Simulation summary

formula, space group, system, theory, remark, result, experimental value
Sc2MgMn, P4/mmm, -, DFT-r2SCAN, -, energy above the convex hull 3 meV per atom; energy of cohesion 3.32 eV atom⁻¹; DOS at the Fermi level 0.92 per eV per atom; bare Sommerfeld coefficient 8.64 mJ/(mol K²); theoretical density 3.28 g/cm3, -
orthorhombic Nb14S5, "Pnma, No. 62", -, DFT-r2SCAN, -, heat capacity at constant volume (50 K) 82 J/(mol K); heat capacity at constant volume (100 K) 245 J/(mol K); heat capacity at constant volume (200 K) 386 J/(mol K); heat capacity at constant volume (298 K) 429 J/(mol K); heat capacity at constant volume (600 K) 462 J/(mol K); heat capacity at constant volume (1000 K) 469 J/(mol K), -
cubic SnCr3, "Pm-3n, No. 223", -, PBEsol+DMFT, -, γ 13.004 mJ/(mol K²), -
orthorhombic Ni4Ca3P4, "Immm, No. 71", -, DFT-r2SCAN, -, energy above the convex hull 10 meV per atom; energy of cohesion 4.47 eV atom⁻¹; DOS at the Fermi level 0.56 per eV per atom; bare Sommerfeld coefficient 14.4 mJ/(mol K²); theoretical density 4.56 g/cm3, -
tetragonal tungsten dioxide (WO2), "P4_2/mnm, No. 136", -, r2SCAN+U, -, phonon entropy at 50 K 2.7 J/(mol K); phonon entropy at 100 K 12.0 J/(mol K); phonon entropy at 200 K 34.2 J/(mol K); phonon entropy at 298 K 54.0 J/(mol K); phonon entropy at 600 K 98.7 J/(mol K); phonon entropy at 1000 K 135.0 J/(mol K), "WO2 (monoclinic, P21/c): standard entropy = 12.08 cal/(mol K) (298 K)"
amorphous In19Ge13Se68 (at.%), -, -, r2SCAN+rVV10, a learned potential made the glass, phonon entropy at room temperature 4.98 k_B per atom; zero-point energy (ZPE) 25.8 meV per atom, -
akimotoite (magnesium metasilicate) (MgSiO3), "R-3, No. 148", -, PET-OMAD-S (machine-learned potential), -, coefficient of linear expansion at room temperature averaged over the three principal axes 6.785 ×10⁻⁶ K⁻¹; basal-plane linear expansion coefficient α_⊥ at room temperature 6.211 ×10⁻⁶ K⁻¹; linear expansion coefficient α_∥c at room temperature 7.933 ×10⁻⁶ K⁻¹; Grüneisen parameter at room temperature 1.311; Cp (300 K) 81.00 J/(mol K); absolute entropy at 298.15 K 55.35 J/(mol K), "linear thermal expansion coefficient = 8.13 10⁻⁶/K (298 to 876 K, X-ray cell volumes), linear thermal expansion coefficient = 10 10⁻⁶/K (ilmenite, along c, 298 to 876 K), heat capacity = 78 J/(mol K) (ilmenite, 300 K), standard entropy = 53.7 J/(mol K) (298.15 K, thermal relaxation calorimetry); MgSiO3 (orthorhombic): Grüneisen parameter = 0.926 (298 K, from measured expansion, bulk modulus and heat capacity)"
hexagonal Pd9LaSr2, "P6_3/mmc, No. 194", -, DFT-r2SCAN, -, energy above the convex hull 4 meV per atom; energy of cohesion 4.33 eV atom⁻¹; DOS at the Fermi level 0.53 per eV per atom; bare Sommerfeld coefficient 14.9 mJ/(mol K²); theoretical density 9.14 g/cm3, -
tetragonal VTa4C4, "I4/m, No. 87", -, PBEsol+DMFT, -, γ 10.953 mJ/(mol K²), -
orthorhombic CrBa2S3, "Pnma, No. 62", -, r2SCAN+rVV10, -, phonon entropy at 50 K 27.0 J/(mol K); phonon entropy at 100 K 79.2 J/(mol K); phonon entropy at 200 K 161.4 J/(mol K); phonon entropy at 298 K 216.0 J/(mol K); phonon entropy at 600 K 317.4 J/(mol K); phonon entropy at 1000 K 393.6 J/(mol K), -
cubic InMn8Ti7, "Pm-3m, No. 221", "double counting: fixed, bands: r2scan, kelvin: 600", r2SCAN+DMFT at 600 K with a fixed double counting, -, "smaller of the magnetic-ion shares of the valence and conduction band edge states in DMFT, taken as 0 when no gap exists or a wide band sets it 0.00 %; electronic heat capacity coefficient by DMFT 125 mJ/(mol K²)", -
orthorhombic cobalt dioxide (CoO2), "Pnnm, No. 58", -, "r2SCAN, quasi-harmonic to first order, at constant pressure, with the electrons' part, if any", -, r2SCAN isobaric heat capacity at room temperature 50.7 J/(mol K), -
orthorhombic Ni3Co4, "Immm, No. 71", -, PBEsol+DMFT, -, γ 122.85 mJ/(mol K²), -
amorphous Si0.79Ca0.21O1.35N0.3, -, -, r2SCAN+rVV10, a learned potential made the glass, phonon entropy at room temperature 1.77 k_B per atom; zero-point energy (ZPE) 98.2 meV per atom, -
tetragonal AlCu2Co2, "I4/mmm, No. 139", -, PBEsol+DMFT, -, γ 27.570 mJ/(mol K²), -
tetragonal CrMn2Rb6Cl12, "I4/mmm, No. 139", -, r2SCAN+U+rVV10, -, energy above the convex hull 7 meV per atom; DOS at the Fermi level 0.04 per eV per atom; bare Sommerfeld coefficient 1.7 mJ/(mol K²); theoretical density 3.03 g/cm3, -
SrPdZn, Pnma, -, DFT-r2SCAN, -, phonon entropy at 50 K 20.1 J/(mol K); phonon entropy at 100 K 55.2 J/(mol K); phonon entropy at 200 K 101.7 J/(mol K); phonon entropy at 298 K 130.5 J/(mol K); phonon entropy at 600 K 182.1 J/(mol K); phonon entropy at 1000 K 220.2 J/(mol K), -
Ag2CdGeTe2Se2, C2, -, r2SCAN+rVV10, -, heat capacity at constant volume (50 K) 96.8 J/(mol K); heat capacity at constant volume (100 K) 152.8 J/(mol K); heat capacity at constant volume (200 K) 184.8 J/(mol K); heat capacity at constant volume (298 K) 192.8 J/(mol K); heat capacity at constant volume (600 K) 197.6 J/(mol K); heat capacity at constant volume (1000 K) 199.2 J/(mol K), -
cubic ZnBa2SbO6, "Fm-3m, No. 225", -, DFT-r2SCAN, -, energy above the convex hull 60 meV per atom; energy of cohesion 4.67 eV atom⁻¹; DOS at the Fermi level 0.65 per eV per atom; bare Sommerfeld coefficient 15.3 mJ/(mol K²); theoretical density 6.73 g/cm3; formation energy per atom including spin-orbit coupling -2.154 eV atom⁻¹, -
amorphous W68Zr32 (at.%), -, -, DFT-r2SCAN, a learned potential made the glass, DOS at the Fermi level 0.79 per eV per atom; bare Sommerfeld coefficient 2.3 ×10⁻⁴ k_B/K per atom, -
triclinic Al12Co7, "P-1, No. 2", -, DFT-r2SCAN, -, energy above the convex hull 66 meV per atom; energy of cohesion 4.40 eV atom⁻¹; DOS at the Fermi level 0.32 per eV per atom; bare Sommerfeld coefficient 14.2 mJ/(mol K²); theoretical density 5.00 g/cm3, -
tetragonal Sn4S5, "I4/m, No. 87", -, r2SCAN+rVV10, -, heat capacity at constant volume (50 K) 92.7 J/(mol K); heat capacity at constant volume (100 K) 167.4 J/(mol K); heat capacity at constant volume (200 K) 207.0 J/(mol K); heat capacity at constant volume (298 K) 216.0 J/(mol K); heat capacity at constant volume (600 K) 222.3 J/(mol K); heat capacity at constant volume (1000 K) 224.1 J/(mol K), -
rhombohedral nickel ditelluride (NiTe2), "R-3m, No. 166", -, PBEsol+DMFT, -, γ 5.040 mJ/(mol K²), "NiTe2 (P-3m1): Sommerfeld coefficient = 4.59 mJ/(mol K²) (from the low-temperature heat capacity, on a single crystal)"
orthorhombic Mn3Co5, "Pmm2, No. 25", -, PBEsol+DMFT, -, γ 51.288 mJ/(mol K²), -